Calculated properties

* Ca2Pd3AgGa4 (#115), -0.5% equibiaxial strain in (001): PET-OMAD-S (machine-learned potential) cell volume per atom 18.7 Å^3/atom
* Sn6GeSi3 (R3m): PET-OMAD-S (machine-learned potential) cell volume per atom 28.6 Å^3/atom
* AgGaO2 (#122): r2SCAN cell volume per atom 13.5 Å^3/atom; vs experimental value: AgGaO2 (Pna21): volume = 13.59 Å³/atom (293 K, diffraction)
* SrLa2Au3 (Cmmm): r2SCAN cell volume per atom 27.1 Å^3/atom
* Ni0.667Co2.333V2O8 (Cmce), random alloy: r²SCAN+U cell volume per atom 11.0 Å^3/atom
* NaBe4As3 (#123): GAM cell volume per atom 16.6 Å^3/atom
* Y12Ni6Cd (Im-3): r2SCAN cell volume per atom 24.2 Å^3/atom
* PaRuIn (#12): r2SCAN cell volume per atom 22.1 Å^3/atom